Computed values

| Crystal | Symmetry | Case | Functional | Remark | Result | expt. |
|---|---|---|---|---|---|---|
| Ba2PN3 | #2 | negative charge carriers (e⁻) | r²SCAN + spin-orbit coupling | - | peak τ-scaled power factor σS²/τ at 300 K 9.6 ×10¹⁰ W/(m K² s); peak τ-scaled power factor σS²/τ at 600 K 28 ×10¹⁰ W/(m K² s); peak τ-scaled power factor σS²/τ at 900 K 48 ×10¹⁰ W/(m K² s) | - |
| Ca3Bi2Te6 | R-3m | compare: mixture | LDA against the same mixture relaxed again | - | energy above the competing phase assemblage in the local-density approximation 17 meV atom⁻¹ | - |
| RbMnO2 | P-1 | neutral Rb vacancy (7-fold site), 24-atom cell | r²SCAN+rVV10 | not the ground state | total spin magnetic moment of the cell 23 μB; largest local spin magnetic moment μ_spin 3.346 μB | - |
| C14H8N2O6U | #2 | - | r²SCAN+rVV10 | without LO-TO splitting | highest Γ-point phonon frequency 3207 cm^-1 | - |
| Ti3SiN4(1 0 0) surface | #221 | Ti2N2 termination above TiSiN2 | r2SCAN | - | WF 2.51 eV | - |
| PbS | #63 | holes | r²SCAN + spin-orbit coupling | The undoped crystal's own electrons and holes change the coefficient by 10 μV/K or more up to 10¹⁸ per cm³ at 900 K, and the second set's often at heavier doping and lower temperature too. Those values hang on the gap, and on giving electrons and holes the same relaxation time. r2SCAN usually makes a gap too narrow. HSE06 gives these bands a gap of 1.29 eV | thermopower at 600 K for a doping level of 1e+18 cm⁻³ 582 uV/K; thermopower at 600 K for a doping level of 1e+19 cm⁻³ 386 uV/K; thermopower at 600 K for a doping level of 1e+20 cm⁻³ 206 uV/K; thermopower at 600 K for a doping level of 1e+21 cm⁻³ 80 uV/K | - |
| Sn3TaTeSe7 | #6 | - | optB88-vdW | - | DOS within ~0.4 eV of EF 0.362 states/eV per atom | - |
| CsAmTe2 | #166 | - | HSE06 | - | calculated minimum direct band gap 0.99 eV | - |
| La4Ir4Ge3 | #15 | - | r2SCAN | - | Ge 4s orbital occupancy per atom 1.3; barycentre of the filled part of the Ge 4s band referenced to the Fermi energy -9.27 eV; Ge 4p orbital occupancy per atom 2.8; barycentre of the filled part of the Ge 4p band referenced to the Fermi energy -3.36 eV | - |
| Cu2InF6 | #58 | - | r2SCAN | - | stiffness coefficient c11 35.2 GPa; stiffness coefficient c12 18.0 GPa; stiffness coefficient c13 43.8 GPa; stiffness coefficient c22 66.9 GPa; stiffness coefficient c23 34.9 GPa; stiffness coefficient c33 128 GPa | - |
| Rb3NiO3 | #12 | - | r²SCAN+U | - | effective mass of electrons along the crystallographic b axis 21 m0; a-axis electron effective mass 37 m0 | - |
| Ca3Ni6PtC2 | R-3m | - | r2SCAN | - | Ni 3d orbital occupancy per atom 8.8; barycentre of the filled part of the Ni 3d band referenced to the Fermi energy -2.19 eV; Pt 5d orbital occupancy per atom 9.3; barycentre of the filled part of the Pt 5d band referenced to the Fermi energy -3.44 eV; C 2p orbital occupancy per atom 3.6; barycentre of the filled part of the C 2p band referenced to the Fermi energy -5.52 eV | - |
| InAl2NAs2 | #8 | in the InAl2NSb2 lattice | HISS | - | calculated band-gap energy 0.00 eV | - |
| LaCu2Ga | #166 | - | r²SCAN-L | - | formation energy -0.35 eV atom⁻¹ | - |
| La2Zn3Al5 | #115 | - | r2SCAN | - | calculated band-gap energy 0.00 eV | - |
| RbGa(SeO4)2 | #147 | - | HSE06 | - | calculated minimum direct band gap 5.45 eV; bandgap calculated with spin–orbit coupling (SOC) 5.29 eV | - |
| BaTi5O11 | #14 | - | r2SCAN | - | electron Fröhlich coupling constant 3.84; stabilisation energy of the electron polaron 332 meV; αh 3.64; hole polaron binding energy 313 meV; average LO phonon energy 82 meV | - |
| C10H10Cl10Cu3N2 | P-1 | - | r²SCAN+rVV10 | - | volume 14.4 Å³ per atom | volume = 14.90 Å³/atom (150 K, diffraction) |
| LaAgO2 | #166 | - | r2SCAN | - | electron Fröhlich coupling constant 2.08; stabilisation energy of the electron polaron 103 meV; electron polaron mass 1.2 m0; average LO phonon energy 48 meV | - |
| InHS | #12 | - | r²SCAN+rVV10 shifted to the HSE06 gap | - | calculated absorption edge offset above Eg 0.10 eV; direct-transition absorption onset at α = 10 × 10⁴ cm⁻¹ 3.58 eV; 589 nm absorption coefficient due to k-conserving transitions 0.00 per μm; ideal solar cell efficiency η (thickness L = 0.5 μm, direct absorption) 9.3 % | - |
| Ga3AsS3 | #8 | - | r²SCAN shifted to the HSE06 gap | - | long-wavelength limit of the optical refractive index n∞ 2.54; electronic contribution to the dielectric constant 6.44; refractive index at 589 nm 2.73; static electronic birefringence 0.017; refractive-index anisotropy at 589 nm 0.030; direct-transition absorption onset at α = 1 × 10⁴ cm⁻¹ 2.50 eV | - |
| La0.6Ti0.25Zr0.1Ta0.05O1.725 glass | - | - | r²SCAN+rVV10 | a learned potential made the glass; this method failed its lab check; its conductivities tend to be low | Allen-Feldman thermal conductivity at 300 K 0.751 W/(m·K); thermal diffusivity D at T = 300 K 0.337 mm²/s | - |
| TaNb | #25 | - | r²SCAN+SOC | - | volume 18.0 Å³ per atom | - |
| BiSeI | #62 | negative charge carriers (e⁻) | r²SCAN + spin-orbit coupling | The undoped crystal's own electrons and holes change the coefficient by 10 μV/K or more up to 10¹⁸ per cm³ at 900 K, and the second set's often at heavier doping and lower temperature too. Those values hang on the gap, and on giving electrons and holes the same relaxation time. r2SCAN usually makes a gap too narrow. HSE06 gives these bands a gap of 1.39 eV | thermopower at 600 K for a doping level of 1e+18 cm⁻³ -632 uV/K; thermopower at 600 K for a doping level of 1e+19 cm⁻³ -434 uV/K; thermopower at 600 K for a doping level of 1e+20 cm⁻³ -235 uV/K; thermopower at 600 K for a doping level of 1e+21 cm⁻³ -48 uV/K | - |
| CaY2Ag3In3 | #38 | - | r2SCAN | metallic, and in good metals electrons carry most of the heat | Pugh's ratio B/G 2.68; longitudinal sound velocity 3.78 km s⁻¹; S-wave velocity VS 1.89 km s⁻¹; average sound velocity 2.12 km s⁻¹; Debye temperature θD 221 K; minimal lattice thermal conductivity (k_min) 0.51 W/(m·K) | - |
| ZrSn3 | #63 | - | r2SCAN | - | interband part of Im ε(ω) at a photon energy of 3 eV 20; interband part of Im ε(ω) at a photon energy of 5 eV 9.0 | - |
| MgCd3Te4 | #121 | negative charge carriers (e⁻) | HSE06 + spin-orbit coupling | - | peak τ-scaled power factor σS²/τ at 300 K 1.4 ×10¹⁰ W/(m K² s); peak τ-scaled power factor σS²/τ at 600 K 3.9 ×10¹⁰ W/(m K² s); peak τ-scaled power factor σS²/τ at 900 K 6.9 ×10¹⁰ W/(m K² s) | - |
| Sc12FeIn3 | Cmmm | - | r2SCAN | - | orbital-resolved DOS at EF for Sc 3d (eV⁻¹ per Sc atom) 0.71; orbital-resolved DOS at EF for Fe 3d (eV⁻¹ per Fe atom) 0.59; orbital-resolved DOS at EF for In 5s (eV⁻¹ per In atom) 0.007; orbital-resolved DOS at EF for In 5p (eV⁻¹ per In atom) 0.20 | - |
| CaCuGa | C2/m | - | r2SCAN | - | orbital-resolved DOS at EF for Ca 3d (eV⁻¹ per Ca atom) 0.40; orbital-resolved DOS at EF for Cu 3d (eV⁻¹ per Cu atom) 0.094; orbital-resolved DOS at EF for Ga 4s (eV⁻¹ per Ga atom) 0.047; orbital-resolved DOS at EF for Ga 4p (eV⁻¹ per Ga atom) 0.54 | - |
| Ta8B11 | #44 | - | r2SCAN | - | density of states at the Fermi energy 0.23 per eV per atom | - |
| Cd2Hg8S5Se5 | #1 | substitutional tellurium on the selenium site (site 2 of 5), substitution level 1/10 | LDA | - | calculated E_LUMO − E_HOMO 0.000 eV | - |
| VMnNiPt | #47 | - | r2SCAN | - | ωp 3.82 eV; RMS Fermi velocity 3.89 ×10⁵ m/s; ρ0λ product 15.1 ×10⁻¹⁶ Ω m²; smallest principal plasma frequency 3.57 eV; maximum plasma frequency 4.10 eV; ρ0λ along the best axis 14.1 ×10⁻¹⁶ Ω m² | - |